[HSE06 hybrid DFT] TlAuSe3 (C2/c): calculated band gap = 1.45 eV
[DFT (PBEsol)] Ca2PI (R-3m), at 2 GPa: volume = 27.2 Å³ per atom [expt.: Ca2PI (R-3m) at ambient pressure: volume 29.75 Å³/atom (diffraction)]
[r2SCAN meta-GGA] K3RhO4 (I-42m): density = 3.22 g/cm³, cohesive energy = 3.60 eV/atom
[r2SCAN meta-GGA] AgO (P21/c): density = 7.60 g/cm³, energy above competing phases = -36 meV/atom, cohesive energy = 3.01 eV/atom [expt.: density 7.44 g/cm³ (298 K)]
[r2SCAN+rVV10] Ba3N4 (C2): least plasma energy over polarisations = 0.56 eV, share of sunlight that a flat surface absorbs = 47 %, plasmonic quality −ε1/ε2 at 633 nm = 0.00, reflectance at 633 nm = 51 %, transmittance of daylight through a film 10 nm thick = 71 %, contrast of the reflectance between polarisations at 633 nm = 47 points
[the Wannier-Mott model (on r2SCAN's masses and permittivity)] NbICl3 (Imm2): calculated binding energy of the exciton that the optical gap counts = 0.27 eV
[r2SCAN meta-GGA] MgZrH4 (P4/mmm): density = 3.74 g/cm³, cohesive energy = 3.20 eV/atom, states at Fermi level = 0.188 per eV per atom
[r2SCAN+rVV10] LiLaI4 (I41/a): density = 4.91 g/cm³, energy above competing phases = 39 meV/atom, cohesive energy = 3.54 eV/atom
[r2SCAN meta-GGA] Ca26CuS27 (I4/mmm) (remark: the magnetic order is undecided): largest atomic moment = 0.47 μB, magnetisation = 0.01 T
[BEEF-vdW against the same mixture] SrCa7Pd2 (Fm-3m), compare: mixture: energy in BEEF-vdW above the mixture of its competing phases = 44 meV per atom
[r2SCAN meta-GGA] TiWB2O8 (I-4m2): volume = 8.4 Å³ per atom
[r2SCAN+U] CoF3 (C2/m): calculated band gap = 2.49 eV
[PET-OMAD-S (machine-learned potential)] ordered BaAl0.5Ga0.5SiH (Cm): bulk modulus = 49 GPa
[r2SCAN+rVV10] TaOIBr (C2/m), temperature: 300: share of the heat-carrying phonons' scattering that is by four-phonon collisions at 300 K by the Boltzmann equation in r2SCAN = 12 %, free path beyond which half of the heat is carried at 300 K by the Boltzmann equation in r2SCAN = 39.9 nm
[r2SCAN meta-GGA] full-Heusler LuPd2Sn: share of sunlight that a flat surface absorbs = 43 %, plasmonic quality −ε1/ε2 at 633 nm = 0.46, reflectance at 633 nm = 62 %, transmittance of daylight through a film 10 nm thick = 34 %, contrast of the reflectance between polarisations at 633 nm = 0 points, mean ε2 of the transitions between bands from 800 to 2500 nm = 23.0
[PET-OMat-S (machine-learned potential)] Ni2InSb (Pmn21) (remark: doubtful: it relaxed to a cell whose proportions differ from the given one's by over 8%; without LO-TO splitting): top optical phonon = 221 cm⁻¹
[r2SCAN meta-GGA] ordered CaHf0.5Ti0.5Sb (P-4m2): net moment = 0.00 μB per atom
[PBEsol+DMFT at 1200 K] CoAl2O4 (Fd-3m), double counting: following, kelvin: 1200: magnetic ions' share of the states at the poorer edge of the gap by DMFT, taken as 0 if there is no gap or a wide band sets it = 81 %
[r2SCAN meta-GGA] Mg2MnRuGe2 (P4/nmm): net moment = 0.00 μB per atom
[DFT-LDA] half-Heusler MgCuSn (110) surface, d_slab = 11.0 Å: work function = 4.46 eV
[r2SCAN+U] Na2NiMn4Cl13 (P-1) (remark: the magnetic order is undecided): largest atomic moment = 4.46 μB, magnetisation = 0.30 T, lead of parallel spins over the best other order = -1 meV per magnetic atom
[r2SCAN+U] RbTiF5 (P21): energy above competing phases = -6 meV/atom
[r2SCAN meta-GGA] YIr4B4 (P42/nmc): volume = 11.9 Å³ per atom
[HSE06 hybrid DFT] BiScSe3 (C2/m): calculated band gap = 1.82 eV
[PET-OMat-S (machine-learned potential)] KZnAs (P63/mmc), uniaxial strain ∥ [0001]: +1.5%: volume = 27.8 Å³ per atom [expt.: unstrained KZnAs (P63/mmc): volume 26.43 Å³/atom (diffraction)]
[r2SCAN meta-GGA] CdAl2Te4 (I-42m): electronic permittivity by r2SCAN = 7.22
[HSE06 hybrid DFT] Li9Pd2O4F5 (Immm): calculated least direct gap = 4.25 eV
[r2SCAN meta-GGA] tetragonal ZrH2: density of states within about 0.2 eV of the Fermi level = 0.195 states/eV per atom, mean Fermi velocity = 4.825 10⁵ m/s, Young's modulus (Hill average) = 73.46 GPa, elastic constant C11 = 231.3 GPa, elastic constant C12 = 97.49 GPa, elastic constant C13 = 109.8 GPa
[r2SCAN meta-GGA] TlReO4 (P21): electronic permittivity = 3.31, lowest optical vibration at Γ = 13 cm⁻¹, highest vibration at Γ, with the longitudinal shift = 997 cm⁻¹
[optB86b-vdW] KTlCl2 (P4/nmm): net moment = 0.00 μB per atom
[optB88-vdW] LaCu2 (P6/mmm): lowest optical phonon at the zone centre (negative if imaginary) = 116.2 cm⁻¹
[r2SCAN+rVV10] Cs2Nb3O5Cl7 (C2/c): volume = 23.4 Å³ per atom